MoGe2 (β, I4/mmm, 6 atoms per cell, X-ray diffraction) was studied experimentally, and its volume of the unit cell equals 89.95 Å³.

MoP2O7 (cubic, Pa-3, 40 atoms per cell) was studied experimentally, and its volume of the unit cell equals 501.3 Å³.

As measured, KLaPdO3 (C2/m, 24 atoms per cell, 294 K, diffraction) is found to have a volume of the unit cell of 383.3 Å³.

As measured, Nb5Ge3 (W5Si3 type, I4/mcm, Z = 4, phase composition given as NbGe0.54) is found to have a volume of the unit cell of 529.5 Å³.

As measured, SiC (3C polytype (zincblende), F-43m, Z = 4, single crystal, X-ray diffraction) is found to have a volume of the unit cell of 82.71 Å³.

As measured, Cr3P (D0_e, I-4, Z = 8) is found to have a volume of the unit cell of 385 Å³.

ZnH14C6N4O6 (P-1, 62 atoms per cell, 297 K, diffraction) was studied experimentally, and its volume of the unit cell equals 593.1 Å³.

As measured, MnGeO3 (R-3, hexagonal axes, Z = 6, X-ray diffraction) is found to have a volume of the unit cell of 312 Å³.

As measured, PrCd3P3 (P63/mmc, 14 atoms per cell, single crystal, single-crystal X-ray diffraction) is found to have a volume of the unit cell of 329.3 Å³.

As measured, Fe3B2U (CeCo3B2 type, P6/mmm, 6 atoms per cell) is found to have a volume of the unit cell of 66.22 Å³.

As measured, TbCo2Ge2 (I4/mmm, Z = 2, powder X-ray diffraction) is found to have a volume of the unit cell of 158.9 Å³.

LaOCl (P4/nmm, 6 atoms per cell, 298 K, X-ray powder diffraction) was studied experimentally, and its volume of the unit cell equals 116.8 Å³.

As measured, U5Ge3 (hexagonal, P63/mcm, Z = 2) is found to have a volume of the unit cell of 369.1 Å³.

Al2CuCl8 (P21/c, 22 atoms per cell, 293 K, diffraction) was studied experimentally, and its volume of the unit cell equals 592.9 Å³.

As measured, YGa2Co3 (P6/mmm, 18 atoms per cell, diffraction) is found to have a volume of the unit cell of 273.2 Å³.

As measured, LaNi5 (D2d, P6/mmm, 6 atoms per cell) is found to have a volume of the unit cell of 86.79 Å³.

AgI (β (wurtzite), P63mc, Z = 2, 353 K, neutron diffraction) was studied experimentally, and its volume of the unit cell equals 137.6 Å³.

TaSi2 (C40, P6222, 9 atoms per cell) was studied experimentally, and its volume of the unit cell equals 129.1 Å³.

C8H20F6N4O6PRh2 (P-1, 47 atoms per cell, 118 K, diffraction) was studied experimentally, and its volume of the unit cell equals 461.5 Å³.

PrZnPO (R-3m, hexagonal axes, Z = 6) was studied experimentally, and its volume of the unit cell equals 427.3 Å³.

As measured, Be12Ti (D2b, I4/mmm, Z = 2, alternative cell to larger D2a cell) is found to have a volume of the unit cell of 226.4 Å³.

As measured, Li4La3Ge4 (Immm, 22 atoms per cell, 200 K, diffraction) is found to have a volume of the unit cell of 469.2 Å³.

As measured, Cd2Nb2O7 (cubic, Fd-3m, 88 atoms per cell, 298 K) is found to have a volume of the unit cell of 1116 Å³.

As measured, Cr2Zr (C15 Cu2Mg type, Fd-3m, Z = 8, high-temperature phase) is found to have a volume of the unit cell of 374.3 Å³.